Calculations on SrPd₂GeSb (P4/nmm) with r2SCAN meta-GGA yield a quadrupole coupling size (Ge) of 35.3 MHz, a highest NQR line (Ge) of 5.89 MHz, a field gradient Vzz (Sb) of 6.68 ×10²¹ V/m², a field gradient's asymmetry (Sb) of 0.00, a quadrupole coupling size (Sb) of 87.7 MHz and a highest NQR line (Sb) of 26.3 MHz.

Calculations on Sr₂PdIn₂Sn₄ (I4/mmm) with r2SCAN meta-GGA yield a states at Fermi level with spin-orbit coupling of 0.40 per eV per atom.

With r2SCAN shifted to the HSE06 gap, we obtain for Sr₅Ta₄O₁₅ (P3̄c1) an onset of direct absorption at 1 per μm of 5.14 eV, a calculated onset above band gap of 0.21 eV, an onset of direct absorption at 10 per μm of 5.53 eV, a direct absorption at 589 nm of 0.00 per μm and an efficiency of an ideal solar cell 0.5 μm thick by direct absorption of 0.0 %.

Calculations on U₂Pd₂In (P4/mbm) with r2SCAN meta-GGA yield a volume of 22.8 Å³ per atom.

With r2SCAN meta-GGA, we obtain for SrRuO3 (R-3c) a volume of 12.1 Å³ per atom. Experiment gives SrRuO3 (Pnma) a volume of 12.08 Å³/atom (diffraction).

Calculations on C₁₂H₁₄Cl₂I₄N₂Pb (P2₁/c) with r2SCAN shifted to the HSE06 gap + spin-orbit coupling yield a refractive index at 589 nm (along b) of 2.15, a refractive index at 589 nm (at 9° from a) of 2.22 and a refractive index at 589 nm (nearly perpendicular to the ab plane) of 2.31.

Calculations on lithium orthoniobate (Pmn2₁) with GW (G0W0@r2SCAN) yield a calculated band gap of 8.22 eV.

With r2SCAN meta-GGA, we obtain for LiCd₂GaO₄ (I4̄2m) (lattice fixed to that of LiZn₂GaO₄) a lowest optical phonon at the zone centre (negative if imaginary) of 98.94 cm⁻¹.

With HSE06 hybrid DFT, we obtain for Ca₃Er₂UN₆ (C2/m) (remark: 4f levels left out) a calculated band gap of 2.76 eV.

Calculations on Sr₃Sc₂Ge₃O₁₂ garnet with HSE06 hybrid DFT yield a calculated band gap of 5.24 eV.

With HSE06 hybrid DFT, we obtain for the point defect Sn_I (site 1 of 2) in RbAuI₄O₁₂ (C2) (substituted fraction x = 1/8) a calculated widest gap near the Fermi level of 1.426 eV and a calculated gap between filled and empty levels of 0.000 eV. Measurements on undoped RbAuI4O12 (C2) find a band gap of 2.5 eV.

Calculations on Tm₂Os₃Ga₁₀ (P4/mbm) with r2SCAN meta-GGA yield a resistivity times mean free path along worst axis of 75.8 ×10⁻¹⁶ Ω m².